Calculations on C5H9N2NaO6 (space group P-1) with r2SCAN+rVV10 yield a shear modulus of 6.0 GPa, a modulus of elasticity in tension of 16.6 GPa, a lateral contraction ratio ν of 0.37, a D_calc of 1.67 g cm⁻³, a modulus of hydrostatic compression of 19.4 GPa and a universal elastic anisotropy (AU) of 3.9.
Calculations on Cu₁₁Mn₁₃O₃₂ (space group C2/m) with r2SCAN+U yield a Js of 0.77 T.
Calculations on CaAsP2 (space group P-1) with DFT (r2SCAN) yield a compression modulus of 52 GPa.
Calculations on AgFeCr₂O₈ (space group P3̄m1) with r2SCAN + spin-orbit coupling yield an orbital moment per Ag atom (M ∥ c) of 0.002 μ_B and a μ_orb of Ag (spins ∥ a) of 0.004 μ_B.
Calculations on Li₄RhIrGa₂ (space group P4̄m2) with DFT (r2SCAN) yield a Bader volume averaged over Li sites of 3.2 Å3, a Bader volume averaged over Rh sites of 26.7 Å3, a Bader volume averaged over Ir sites of 29.7 Å3 and a Bader volume averaged over Ga sites of 17.8 Å3.
With r2SCAN+rVV10, we obtain for LaEuI4 (space group C2/c) a V/N of 38.2 Å³/atom. As measured, it has a volume of 38.22 Å³/atom (diffraction).
With DFT (r2SCAN), we obtain for ScAgAs2 (space group P4/nmm) an optical reflectivity R at 450 nm of 47 %, an optical reflectivity R at 550 nm of 51 %, an optical reflectivity R at 633 nm of 53 % and an optical reflectivity R at 650 nm of 52 %.
Calculations on Ba₃MgW₂O₉ (space group C2) with r2SCAN+U yield a modulus of the W atomic spin moment with SO coupling of 0.38 μ_B.
Calculations on Al4SiC4 (space group P63mc) (+1.5% uniaxial strain along [11-20]) with r2SCAN+D3(BJ)-ATM yield a lowest optical phonon frequency at Γ (imaginary shown as negative) of 84.95 cm-1, an average electronic part of the relative permittivity of 7.139 and a n_avg (long-wavelength limit, mean over directions) of 2.672.
Calculations on CoNi₄Pt₇ (space group P1̄) with DFT (r2SCAN) yield a Bader volume averaged over Co sites of 9.8 Å3, a Bader volume averaged over Ni sites of 10.2 Å3 and a Bader volume averaged over Pt sites of 16.1 Å3.
Calculations on In4P3Sb (space group R3m) (on the lattice of In4As3Sb) with DFT (PBEsol) yield a lowest optical phonon frequency at Γ (imaginary shown as negative) of 34.70 cm-1.
Calculations on BaCuUS₄ (space group P2₁/m) with DFT (r2SCAN) yield a Bader volume averaged over Ba sites of 26.0 Å3, a Bader volume averaged over Cu sites of 12.1 Å3, a Bader volume averaged over U sites of 19.2 Å3 and a Bader volume averaged over S sites of 25.7 Å3.
Calculations on Mn₂RhAu₆ (space group C2/m) with DFT (r2SCAN) yield a stiffness coefficient c11 of 186 GPa, a stiffness coefficient c12 of 132 GPa, a stiffness coefficient c13 of 115 GPa, a stiffness coefficient c22 of 182 GPa, a stiffness coefficient c23 of 132 GPa and a stiffness coefficient c33 of 190 GPa.
Calculations on V₂MoO₆ (space group P4₂/mnm) with r2SCAN+U yield a magnetic moment at the V site of 1.13 μ_B and a magnetic moment at the Mo site of 0.85 μ_B.
With DFT (r2SCAN), we obtain for Ca₃Ag₂Zn(100) (space group P4/mmm) (outermost layer a half layer of Ag₂Zn, subsurface 3 Ca) an electron work function of 3.34 eV.
With DFT (r2SCAN), we obtain for CdAs2O6 (space group P-31m) a cv at 298 K of 0.434 J/(g K).
Calculations on Cr2O3F (space group Imma) with hybrid DFT (HSE06) yield a size of the largest magnetic moment inside any chromium atomic sphere of 2.35 μ_B and a size of the largest magnetic moment inside any oxygen atomic sphere of 0.17 μ_B.
Calculations on the 237Np Mössbauer spectrum of BiCdNpO6 (space group P-31c) with DFT (r2SCAN) yield an isomeric shift of Np referred to NpAl₂ of -80 mm/s.
Calculations on ZnMoTeO6 (space group P21212) with r2SCAN+rVV10 yield a cv at 298 K of 0.445 J/(g K).
Calculations on P63/mmc NbSe2(0001) on Pnma Ca2GeO4(101) with r2SCAN+rVV10 (remark: this method failed a lab check: work of separation) yield a work of interfacial separation of 0.46 J/m².
With hybrid DFT (HSE06), we obtain for a substitutional Al impurity at the Zn site in LiZn(CO₃)(OH) (space group Pmn2₁) (remark: further charges may be stable) a transition level ε(+1/-1) measured from the VBM of 5.13 eV and a transition level ε(+1/-1) measured down from the CBM of 0.80 eV.
Calculations on CsTlSeO4 (space group I-4) with r2SCAN + spin-orbit coupling yield a spin splitting ΔEVB of 8 meV and a spin-splitting energy ΔE (CB) of 450 meV.
Calculations on Fr₃ThF₇ (space group Cm) with r2SCAN + spin-orbit coupling yield a spin splitting ΔEVB of 160 meV, a spin-splitting parameter α of the valence band of 0.33 eV Å, a spin-splitting energy ΔE (CB) of 0.00 meV and a spin-splitting coefficient α for conduction electrons of 0.07 eV Å.
With DFT (r2SCAN), we obtain for YFe₂Al₂B (space group P4/mmm) (remark: metallic, and in good metals electrons carry most of the heat) a K/μ of 1.23, a longitudinal elastic wave velocity (vl) of 6.70 km s⁻¹, a transverse sound velocity of 4.19 km s⁻¹, an average sound velocity of 4.61 km s⁻¹, a Debye temperature of 561 K and a κL,min of 1.4 W m⁻¹ K⁻¹.
Calculations on CuGa₃P₂S₂ (space group P4̄m2) with DFT (r2SCAN) yield a V/N of 19.4 Å³/atom.
Calculations on Cs2SrSn2Se4 (space group C2/m) with r2SCAN + spin-orbit coupling yield a spin splitting ΔEVB of 0.00 meV, a spin-splitting parameter α of the valence band of 0.00 eV Å, a spin-splitting energy ΔE (CB) of 0.00 meV and a spin-splitting coefficient α for conduction electrons of 0.00 eV Å.
Calculations on the (101) surface of CePd2GaSi (space group P4/nmm) with DFT (r2SCAN) yield a specific surface energy of 1.40 J/m².
Calculations on a substitutional Te impurity at the Sb site in CaCuSb (space group P6₃/mmc) with hybrid DFT (HSE06) yield a transition level ε(+1/0) measured from the VBM of 0.28 eV and a transition level ε(+1/0) measured down from the CBM of 0.01 eV.
Calculations on cubic perovskite RbUO₃ with r2SCAN+U yield an E_hull of 0.0 meV per atom and a D_calc of 7.57 g cm⁻³.
Calculations on C₁₁H₁₂ClO₄P (space group P1̄) with r2SCAN + spin-orbit coupling yield a spin splitting ΔEVB of 0.00 meV, a spin-splitting parameter α of the valence band of 0.00 eV Å, a spin-splitting energy ΔE (CB) of 0.00 meV and a spin-splitting coefficient α for conduction electrons of 0.00 eV Å.
With r2SCAN+rVV10, we obtain for cubic TmMg (100) grown on monoclinic MoTe₂ (001), fit 2 a work of interfacial separation of 1.71 J/m², a minimum interfacial distance of 2.83 Å and a contact potential difference Φ(film) − Φ(substrate) of -1.63 eV.
Calculations on Sr₆MgRu₂O₁₂ (space group C2/m) with DFT (r2SCAN) yield an rms atomic displacement of strontium per Cartesian direction at 0 K of 0.040 Å, an rms atomic displacement of magnesium per Cartesian direction at 0 K of 0.047 Å, an rms atomic displacement of ruthenium per Cartesian direction at 0 K of 0.029 Å and an rms atomic displacement of oxygen per Cartesian direction at 0 K of 0.060 Å.